Simulation summary

L11 PtCo (R-3m)
functional: PBEsol+DMFT
largest lasting moment of a d shell in the paramagnet: 1.663 μB
largest instantaneous moment of a d shell: 1.908 μB

face-centered cubic Ag(111)/tetragonal Ba2ZnN2(110) interface, lattice match 4
functional: r2SCAN+rVV10 with HSE06 band edges
remark: this method failed a lab check: a barrier's change between two metals on one substrate
electron barrier: 0.183 eV
hole barrier: 1.00 eV

Ba2YAlSe5 (P-1), Mg on Y's site, in the growth that favours it most
functional: r2SCAN+rVV10 with HSE06 band edges
formation energy with Fermi level at valence band top (charge +1): 0.47 eV
formation energy with Fermi level at valence band top (charge 0): 0.91 eV
formation energy with Fermi level at valence band top (charge -1): 1.43 eV

Al2CaAs2O7 (R32)
functional: r2SCAN shifted to the HSE06 gap
onset of direct absorption at 1 per μm: 5.66 eV
calculated onset above band gap: 0.12 eV
onset of direct absorption at 10 per μm: 5.67 eV
direct absorption at 589 nm: 0.00 per μm
efficiency of an ideal solar cell 0.5 μm thick by direct absorption: 0.0 %

Au2Tl2I3Br5 (P1)
functional: rVV10
shear modulus (Hill average): 5.05 GPa
Young's modulus (Hill average): 13.77 GPa
highest zone-centre vibration of the computed cell: 216.3 cm⁻¹
energy of mixing from AuTlBr4 and AuTlI4 in the C2/m structure: -1.628 meV/atom
Poisson's ratio (Hill average): 0.364

ordered InSe0.25S0.75 (Pmn21)
functional: r2SCAN+rVV10
mean electron mass: 0.46 m_e

InRhLa (P-62m)
functional: DFT (r2SCAN)
electrons per atom (filled shells, In 5s): 1.1
band centre from the Fermi level (filled shells, In 5s): -5.67 eV
electrons per atom (filled shells, In 5p): 1.9
band centre from the Fermi level (filled shells, In 5p): -2.35 eV

SrBa5S6 (C2/m)
functional: r2SCAN+rVV10
mean Bader basin volume (Ba): 27.5 Å³
mean Bader basin volume (Sr): 20.0 Å³
mean Bader basin volume (S): 37.2 Å³

MnTiBaP2O (Pmmm), lattice parameters set to BaTiMnAs2O values
functional: DFT (r2SCAN)
net moment: 0.57 μB/atom

Magnéli phase Ti6O11
functional: r2SCAN+U
volume: 10.6 Å³/atom
expt.: volume = 10.52 Å³/atom (diffraction)

K2RaCl4 (Cmcm)
functional: r2SCAN+rVV10
energy above hull: 62 meV/atom
cohesive energy: 3.77 eV/atom
density: 3.23 g/cm³
formation energy with spin-orbit coupling: -2.517 eV/atom

Dy3SbO3 (C2/m)
functional: DFT (r2SCAN)
elastic constant (C46): 1.9 GPa

RuGdSi (P4/nmm)
functional: DFT (r2SCAN)
resistivity times mean free path along worst axis: 24.0 ×10⁻¹⁶ Ω m²
spin polarisation of current: 55 %

SnAlInF6 (Cm)
functional: r2SCAN and r2SCAN+rVV10
refractive indices for light polarised (at θ = 12° from z and φ = 180° from x): 1.724
refractive indices for light polarised (along b): 1.743
refractive indices for light polarised (at θ = 78° from z and φ = 0° from x): 1.797

PbCH5SBr3 (Pm)
functional: r2SCAN shifted to the HSE06 gap
calculated onset above band gap: 0.11 eV
onset of direct absorption at 10 per μm: 3.21 eV
direct absorption at 589 nm: 0.00 per μm
efficiency of an ideal solar cell 0.5 μm thick by direct absorption: 11.1 %

AlAgSiSe4 (I-4)
functional: r2SCAN+rVV10
energy of formation: -0.62 eV/atom

TcMn3Po4 (Pban)
functional: hybrid DFT (HSE06)
calculated band gap: 1.09 eV

Sr2Au4InAl3 (P-4m2)
functional: DFT (r2SCAN)
width of hyperbolic range: 0.00 eV
mean interband ε2 from 800 to 2500 nm: 46

Sn2SeS3 (P-1)
functional: r2SCAN and r2SCAN+rVV10
electronic permittivity: 6.82
ionic permittivity: 6.39
refractive index: 2.61
birefringence: 0.545
reflectance below the gap: 0.199
electronic polarisability: 22.9 Å³ per formula unit

ordered Na0.8Li0.2NiO2 (C2/m)
functional: r2SCAN+U
electron mass (along b): 1.4 m_e
electron mass (along c): 3.2 m_e

SrCa5 (Pmmn)
functional: DFT (r2SCAN)
elastic constant (C11): 20.8 GPa
elastic constant (C12): 14.5 GPa
elastic constant (C13): 15.2 GPa
elastic constant (C22): 32.5 GPa
elastic constant (C23): 2.4 GPa
elastic constant (C33): 33.1 GPa

SnSr2SbAs (P21/m), (10-1) facet, outermost layer As, subsurface Sr
functional: r2SCAN+rVV10
surface energy: 0.45 J/m2

PbThRbCsS4 (P2/m)
functional: hybrid DFT (HSE06)
lowest optical phonon at the zone centre (negative if imaginary): 39.68 cm⁻¹

diaspore (AlO(OH)) (Pnma)
functional: DFT (r2SCAN)
electron mass (along a): 0.41 m_e
electron mass (along b): 0.42 m_e
electron mass (along c): 0.42 m_e